[r2SCAN] monoclinic La4Ir2Pd in C2/m: elastic constant (C44) = 22.3 GPa, elastic constant (C55) = 14.2 GPa, elastic constant (C66) = 16.2 GPa, elastic constant (C15) = -4.2 GPa, elastic constant (C25) = 0.0 GPa, elastic constant (C35) = -3.1 GPa
[r2SCAN] Sr3Ca2Zn2 in C2/m: mean Bader basin volume (Sr) = 29.7 Å³, mean Bader basin volume (Ca) = 27.1 Å³, mean Bader basin volume (Zn) = 61.0 Å³
[r2SCAN] rhombohedral Sr3Rh7B2 in R-3m: colour CIELAB (L*) = 81, colour CIELAB (a*) = 1, colour CIELAB (b*) = 13, colour CIELAB (C*) = 13
[r²SCAN+rVV10] tetragonal BaGe2Te4 in I4/m: band centre from the Fermi level (filled shells, Te 5s) = -11.41 eV, electrons per atom (filled shells, Te 5p) = 4.4, band centre from the Fermi level (filled shells, Te 5p) = -3.00 eV
[r2SCAN] TbPd2Ge in Pnma: elastic constant (C11) = 173 GPa, elastic constant (C12) = 104 GPa, elastic constant (C13) = 103 GPa, elastic constant (C22) = 215 GPa, elastic constant (C23) = 92.1 GPa, elastic constant (C33) = 170 GPa
[r²SCAN+U] triclinic Pb2CoTeO6 in P-1: largest spin moment within a sphere = 2.62 μB; vs expt.: Pb2CoTeO6 (P21/c): ordered moment 2.43 μB (for Co, at 5 K, by neutron diffraction, on a powder)
[r²SCAN+rVV10 with HSE06 band edges] rock-salt PbTe in Fm-3m, H interstitial (H_{i}): transition level above valence band (+1/-1) = 0.78 eV, transition level below conduction band (+1/-1) = 0.36 eV
[r2SCAN] tetragonal SrRhPdSb2 in P4/nmm: magnetic moment = 0.00 μB per atom